## tetragonal Zr4Ag intermetallic (I4/mmm)
DFT-r2SCAN results
incompressibility: 98 GPa

## tetragonal PtCu5Au4 intermetallic (P4/mmm)
DFT-r2SCAN results
incompressibility: 168 GPa

## tetragonal Y2Ni2Sb (yttrium nickel antimonide) (P4/mbm)
DFT-r2SCAN results
incompressibility: 92 GPa

## tetragonal Ti3Zn2In intermetallic (P4/mmm)
DFT-r2SCAN results
incompressibility: 109 GPa

## tetragonal CaCu2GeSe4 (I-42m)
DFT-r2SCAN results
incompressibility: 54 GPa

## hexagonal Sr2AgPdNi8 intermetallic (P-6m2)
MACE-MPA-0 (machine-learned potential) results
incompressibility: 96 GPa

## hexagonal SrGa2As2 (strontium gallium arsenide) (P63/mmc)
DFT-r2SCAN results
incompressibility: 58 GPa

## Ca4Ag3F12 (Im-3)
DFT-r2SCAN results
incompressibility: 70 GPa

## tetragonal NiPd5Tl2H2 (nickel palladium thallium hydride) (P4/mmm)
DFT-PBEsol results
incompressibility: 168 GPa

## cubic SnTe
vdW-DF3-opt2 results
incompressibility: 44 GPa
expt.: bulk modulus 37.8 GPa (isotropic average of measured elastic constants)

## tetragonal Cu4TiSe4 (copper titanium selenide) (I-42m)
DFT-r2SCAN results
incompressibility: 69 GPa

## Li2IrGa (F-43m)
DFT-r2SCAN results
incompressibility: 106 GPa

## orthorhombic CaPtGa2 intermetallic (Cmcm)
DFT-r2SCAN results
incompressibility: 69 GPa

## tetragonal Nb4FeCo intermetallic (I422)
DFT-r2SCAN results
incompressibility: 181 GPa

## monoclinic Bi5Cu2O12 (bismuth copper oxide) (C2/m)
DFT-r2SCAN results
incompressibility: 134 GPa

## tetragonal TiTaRu2 intermetallic (P4/mmm)
DFT-r2SCAN results
incompressibility: 247 GPa